We ran r2SCAN+rVV10 on C28H28CoN2O12 (P-1) and found that its enthalpy of formation is -0.4 eV atom⁻¹.
When AuGeAs (R3m, rhombohedral) is calculated with RPA@r2SCAN, the enthalpy of formation is 0.0 eV atom⁻¹.
We ran r2SCAN on Ac3Mn2PuN6 (C2/m, monoclinic) and found that its enthalpy of formation is -1.1 eV atom⁻¹.
When Rb4CeAc3S8 (R-3m) is calculated with r2SCAN+rVV10, the enthalpy of formation is -2.2 eV atom⁻¹.
When Sr2YScAu4Zn4 (C2/m, monoclinic) is calculated with BLYP (remark: doubtful: it includes the strain energy of another functional's geometry), the enthalpy of formation is -0.7 eV atom⁻¹.
We ran r2SCAN on CaBiO3 (R3, rhombohedral) and found that its enthalpy of formation is -2.0 eV atom⁻¹.
We ran r2SCAN+rVV10 on Na2(C3H6O4SCl)2·H2O (C2/c) and found that its enthalpy of formation is -0.8 eV atom⁻¹.
When La2NiIr3Al4 (P-4m2, tetragonal) is calculated with r2SCAN, the enthalpy of formation is -0.9 eV atom⁻¹.
When D023 hafnium trialuminide is calculated with r2SCAN, the enthalpy of formation is -0.4 eV atom⁻¹. In the lab, it shows a formation enthalpy of -148 kJ/mol (at 300 K, by direct drop calorimetry).
We ran HSE06 on calcium metagermanate (I4_1/a, tetragonal) and found that its enthalpy of formation is -2.4 eV atom⁻¹. Experiment gives CaGeO3 (P-1) a formation enthalpy of -1280 kJ/mol (298 K, thermochemical tables).
We ran r2SCAN+rVV10 on V6WSi (Pm-3) and found that its enthalpy of formation is -0.2 eV atom⁻¹.
When Si3Sb4 (Fd-3m, cubic) is calculated with SCAN, the enthalpy of formation is 0.5 eV atom⁻¹.
When Rb2Nd(NO3)5·4H2O (Cc) is calculated with r2SCAN, the enthalpy of formation is -1.1 eV atom⁻¹.
When Co2Pd (P-3m1, trigonal) is calculated with r2SCAN, the enthalpy of formation is 0.1 eV atom⁻¹.
When gamma-lead tetragermanate is calculated with r2SCAN, the enthalpy of formation is -1.7 eV atom⁻¹.
We ran r2SCAN+rVV10 on Ag2GeTe2S (Cmc2_1, orthorhombic) and found that its enthalpy of formation is -0.1 eV atom⁻¹.
When KSe2I4 (P1) is calculated with r2SCAN+rVV10, the enthalpy of formation is -0.4 eV atom⁻¹.
When La2YSc (Pmmm) is calculated with PBEsol (remark: doubtful: it relaxed to a cell whose proportions differ from the given one's by over 8%), the enthalpy of formation is 0.0 eV atom⁻¹.
We ran HSE06 on Cu4Sn2BiSb (F222, orthorhombic) (remark: doubtful: it includes the strain energy of another functional's geometry) and found that its enthalpy of formation is 0.2 eV atom⁻¹.
We ran r2SCAN on Ra2Ag5AmS6 (C2/m, monoclinic) and found that its enthalpy of formation is -1.1 eV atom⁻¹.
When WSn2S4Se2 (C2/m) is calculated with rev-vdW-DF2, the enthalpy of formation is -0.4 eV atom⁻¹.
We ran r2SCAN on Na2BeO2 (P21/c) and found that its enthalpy of formation is -2.1 eV atom⁻¹.
We ran OFR2 on hexagonal Pd2Ge and found that its enthalpy of formation is -0.5 eV atom⁻¹.
We ran r2SCAN+rVV10 on bismuth selenochloride (Pnma, orthorhombic) and found that its enthalpy of formation is -0.8 eV atom⁻¹.
We ran r2SCAN+U+rVV10 on Cs2KMn2Br7 (I4/mmm) and found that its enthalpy of formation is -1.7 eV atom⁻¹.
We ran WC on CaPdBi2O6 (R3, rhombohedral) and found that its enthalpy of formation is -1.4 eV atom⁻¹.
When SrNiRhSb2 (P4/nmm, tetragonal) is calculated with r2SCAN, the enthalpy of formation is -0.7 eV atom⁻¹.
When U3Si (I4/mcm) is calculated with r2SCAN, corrected for spin-orbit coupling, the enthalpy of formation is -0.3 eV atom⁻¹. In the lab, U3Si (I4/mcm) shows a formation enthalpy of -22 kcal/mol, or -0.239 eV/atom (298 K).
We ran r2SCAN on CaCo2Si3 (Cmcm, orthorhombic) and found that its enthalpy of formation is -0.5 eV atom⁻¹.
We ran BEEF-vdW on Sc4IrZn3 (P4/mmm, tetragonal) and found that its enthalpy of formation is -0.6 eV atom⁻¹.
We ran LDA on ordered Sn0.2Si0.2Ge0.6 (C2/m, monoclinic) (remark: doubtful: it includes the strain energy of another functional's geometry) and found that its enthalpy of formation is 0.0 eV atom⁻¹.
We ran r2SCAN on CaIrGa4 (Pmma, orthorhombic) and found that its enthalpy of formation is -0.6 eV atom⁻¹.